Calculated properties

formula & symmetry & functional & remark & incompressibility [GPa] & measured \\
\hline
CoRu$_5$Nb$_2$Ta$_2$ & P$\bar{1}$, no. 2 & PBEsol & doubtful: it relaxed to a cell whose proportions differ from the given one's by over 8% & 268 & - \\
Ti2MoIn & P4/mmm & r2SCAN & - & 137 & - \\
CoMgSb & F$\bar{4}$3m, no. 216 & LDA & - & 107 & - \\
W$_2$La$_2$O$_9$ & P2$_1$/c, no. 14 & r2SCAN & - & 119 & - \\
strontium diazenide & I4/mmm, no. 139 & r2SCAN & - & 75 & bulk modulus = 78 GPa (298 K, synchrotron powder XRD in a diamond-anvil cell) \\
In$_3$TaZr$_4$ & I4/mmm, no. 139 & r2SCAN & - & 112 & - \\
Mg$_2$NaRbP$_2$ & P4mm, no. 99 & PET-MAD-S 1.6+D3(BJ) (machine-learned potential) & - & 27 & - \\
SrLiP$_3$O$_9$ & P$\bar{1}$, no. 2 & r2SCAN & - & 50 & - \\
Nb$_3$TaK$_2$O$_{11}$ & P1, no. 1 & r2SCAN & - & 142 & - \\
Ti$_3$MnMg$_2$O$_8$ & R$\bar{3}$m, no. 166 & r2SCAN & - & 170 & - \\
SnSr$_5$Ge$_2$ & I4/mcm, no. 140 & r2SCAN & - & 33 & - \\
Ni$_4$Ca$_3$Ge$_4$ & I$\bar{4}$3m, no. 217 & r2SCAN & - & 96 & - \\